trigonal Mg3Ge2O5(OH)4 [P31m, no. 157] was studied in r²SCAN+rVV10, where its volume per atom equals 10 Å^3/atom.
Within r²SCAN+SOC, a neutral Mg antisite on the In site in tetragonal Mg9In4 [I4/m, no. 87] (supercell size: 39 atoms) is found to have a density of states N(E) averaged over approximately E_F ± 0.4 eV of 0.366 states/eV per atom.
Within r²SCAN+rVV10, monoclinic Ba2GaSbO [P2_1/m, no. 11] is found to have a vibrational free energy at 50 K of 26 meV/atom, a vibrational free energy at 100 K of 20 meV/atom, a vibrational free energy at 200 K of -6 meV/atom, a vibrational free energy at 298 K of -42 meV/atom, a vibrational free energy at 600 K of -197 meV/atom and a vibrational free energy at 1000 K of -461 meV/atom.
Within r²SCAN + spin-orbit coupling, tetragonal YCrIn5 [P4/mmm, no. 123] is found to have a Cr orbital moment for magnetization along the c axis of -0.040 Bohr magnetons and an orbital contribution to the Cr magnetic moment with spins oriented along the a axis of -0.029 Bohr magnetons.
a (0 0 1)-oriented monoclinic SrZnTeO5 surface [C2/c, no. 15] (half a layer of SrZnO termination above 2 O, from the bulk band edges) was studied in HSE06 hybrid DFT, where its valence band maximum below the vacuum level equals 6.8 eV.
GaAs(100) [F-43m] on a Ba3In2O6(001) [I4/mmm] substrate was studied in r²SCAN+rVV10 with HSE06 band edges, where its valence band offset of GaAs with respect to Ba3In2O6 equals 2.11 eV and its conduction band offset of GaAs with respect to Ba3In2O6 equals 1.30 eV.
Within HSE06+BSE, HP1-SiS2 [P2_1/c, no. 14] is found to have a binding energy E_b of the lowest-energy direct exciton of 0.681 eV and a refractive index at λ = 589 nm from the Bethe–Salpeter equation of 2.320.
The (100) surface of Nb2Fe [I4/mmm] (7.8 Å film) was studied in PET-OMat-S (machine-learned potential), where its surface energy per unit area equals 2.4 J m⁻².
TiTa4Mn5 [P4/mmm] was studied in r2SCAN meta-GGA, where its C33 equals 467.1 GPa, its C44 equals 85.02 GPa, its ν_VRH equals 0.293, its v_L (polycrystal) equals 5.596 km s⁻¹, its polycrystalline transverse sound velocity equals 3.027 km s⁻¹ and its Debye temperature Θ_D from the average sound velocity equals 418.3 K.
A neutral Zn-on-Sb antisite (5-fold site) in Ti2ZnSb3 [P-4m2] (24-atom cell, from the pure elements) was studied in r2SCAN meta-GGA, where its ΔE_f equals 1.6 eV.
Interstitial V in tetragonal scheelite BiVO4 [I41/a] was studied in r²SCAN with HSE06 band edges, where its number of unpaired spins in charge state +5 equals 0.00, its number of unpaired spins in charge state +4 equals 1, its number of unpaired spins in charge state +3 equals 2, its number of unpaired spins in charge state +2 equals 3, its number of unpaired spins in charge state +1 equals 2 and its number of unpaired spins in charge state 0 equals 3.
Within DFT (PBEsol), trigonal Ni2Cu7 [P-31m, no. 162] is found to have a density of states N(E) averaged over approximately E_F ± 0.2 eV of 0.522 states/eV per atom, a polycrystalline shear modulus in the Voigt-Reuss-Hill approximation of 70.09 GPa, a Young's modulus E in the Hill approximation of 186.5 GPa, a C11 of 306.1 GPa, a C12 of 136.6 GPa and a C13 of 110.7 GPa.
monoclinic Zr2Se3 [Cc, no. 9] was studied in r2SCAN meta-GGA, where its worst-axis resistivity scaling figure of merit ρ_0 × λ equals 132 ×10⁻¹⁶ Ω m².
Within r2SCAN meta-GGA, tetragonal ScIr5P [P4/mmm, no. 123] is found to have a principal EFG component V_zz at the Sc site of -0.60 ×10²¹ V/m², a η_Q(Sc) of 0.00, a Sc quadrupolar coupling constant C_Q (absolute value) of 3.17 MHz, a highest NQR transition frequency for Sc of 0.679 MHz, a principal EFG component V_zz at the P site of 2.39 ×10²¹ V/m² and a η_Q(P) of 0.00.
The (110) surface of Sr3PbTe4 [P4/mmm] (16.4 Å film) was studied in HSE06 hybrid DFT, where its CBM depth below vacuum equals 2.9 eV.
Within HSE06 hybrid DFT, orthorhombic Bi4O4Se3 [Amm2, no. 38] is found to have a computed electronic band gap of 1.2 eV.
triclinic Mn3OF6 [P1, no. 1] was studied in r²SCAN+U, where its E_f equals -2.6 eV atom⁻¹.
Within r2SCAN meta-GGA, monoclinic Sc2Rh3Si5 [C2/c, no. 15] is found to have a principal EFG component V_zz at the Sc site of -1.14 ×10²¹ V/m², a η_Q(Sc) of 0.28, a Sc quadrupolar coupling constant C_Q (absolute value) of 6.05 MHz and a highest NQR transition frequency for Sc of 1.29 MHz.
Within r2SCAN meta-GGA, hexagonal Hf4AlSnC2 [P-6m2, no. 187] is found to have an unscreened Drude plasma frequency ħω_p of 4.26 eV, a minimum unscreened plasma energy over polarizations of 3.12 eV, a lowest bulk plasmon energy of 17.62 eV, a solar absorptance α_s (opaque) of 47 %, a visible light transmittance of a 10 nm film of 31 % and a hyperbolic window width of 0.00 eV.
cubic MgRuNiGa [F-43m, no. 216] was studied in HSE06 hybrid DFT, where its computed electronic band gap equals 0.0 eV.
Within r2SCAN meta-GGA, monoclinic Mg2Ag3Ga4 [C2/m, no. 12] is found to have a N(E_F) of 0.27 per eV per atom.
monoclinic Ca2YWO6 [C2/m, no. 12] was studied in r²SCAN+U, where its m_h* (∥ c) equals 3.7 m_0 and its m*_h,b equals 4.3 m_0.
Within r2SCAN meta-GGA, hexagonal SrPd6Sn4 [P-6m2, no. 187] is found to have a L* (CIELAB colour) of 77, a CIE a* of 0.00, a b* of 1 and a metric chroma C*_ab of 1.
Within r²SCAN + spin-orbit coupling, holes in tetragonal ordered BeSn0.5Ge0.5P2 [I-4, no. 82] is found to have a Seebeck coefficient α for a doping density of 1e+18/cm³ at 900 K of 647 uV/K, a Seebeck coefficient α for a doping density of 1e+19/cm³ at 900 K of 457 uV/K, a Seebeck coefficient α for a doping density of 1e+20/cm³ at 900 K of 267 uV/K and a Seebeck coefficient α for a doping density of 1e+21/cm³ at 900 K of 112 uV/K.
Measurements on LiO (P63/mmc) find an optical gap of 3.0 eV (powder, 295 K, UV/Vis diffuse reflectance). Within HISS, Föppl-structure LiO is found to have a computed minimum direct band gap of 5.636 eV.
Within r2SCAN meta-GGA, F on O's site next to F on O's site in Si2N2O [Cmc21] is found to have a binding energy of the complex for F(O)^1+ + F(O)^1+ → (F(O)–F(O))^2+ (positive = bound) of -0.47 eV, a binding energy of the complex for F(O)^1- + F(O)^1+ → (F(O)–F(O))^0 (positive = bound) of 0.71 eV and a binding energy of the complex for F(O)^1- + F(O)^1- → (F(O)–F(O))^2- (positive = bound) of -0.46 eV.
amorphous Zr86Ba14 oxide was studied in r²SCAN+rVV10 (remark: a learned potential made the glass; this method failed its lab check; its conductivities tend to be low), where its Allen-Feldman thermal conductivity at room temperature equals 0.852 W/mK and its thermal diffusivity (300 K) equals 0.366 mm²/s.
rock-salt LuS was studied in PET-MAD-S 1.6 (machine-learned potential), where its v_L (polycrystal) equals 4.471 km s⁻¹, its polycrystalline transverse sound velocity equals 2.465 km s⁻¹ and its Debye temperature Θ_D from the average sound velocity equals 304.4 K.
Experiment gives Cu3Si (phase not stated) a formation enthalpy of -13.6 kJ/mol, or -0.0352 eV/atom. Within r2SCAN meta-GGA, orthorhombic Cu3Si [Pmmm, no. 47] is found to have an E_f of 0.0 eV atom⁻¹.
Within HSE06 + spin-orbit coupling, holes in monoclinic Ba2V2O7 [C2/m, no. 12] is found to have a maximum S²σ/τ at room temperature of 9.5 ×10¹⁰ W/(m K² s), a maximum S²σ/τ at 600 K of 14 ×10¹⁰ W/(m K² s) and a maximum S²σ/τ at 900 K of 15 ×10¹⁰ W/(m K² s).
Within r2SCAN meta-GGA, hexagonal MnRhGe [P6_3/mmc, no. 194] is found to have a small-sphere absorption in water over the 400–700 nm range of 17 μm²/μm³ and a small-sphere absorption in water over the 700–1350 nm range of 8.1 μm²/μm³.
Within r²SCAN+rVV10, trigonal RbMgAcBr6 [P-31c, no. 163] is found to have a ΔE_hull of 93 meV/atom, a cohesive energy (E_coh) of 3.71 eV atom⁻¹, a density ρ of 3.99 g/cc and a formation energy E_f calculated with spin–orbit coupling (SOC) of -1.994 eV atom⁻¹.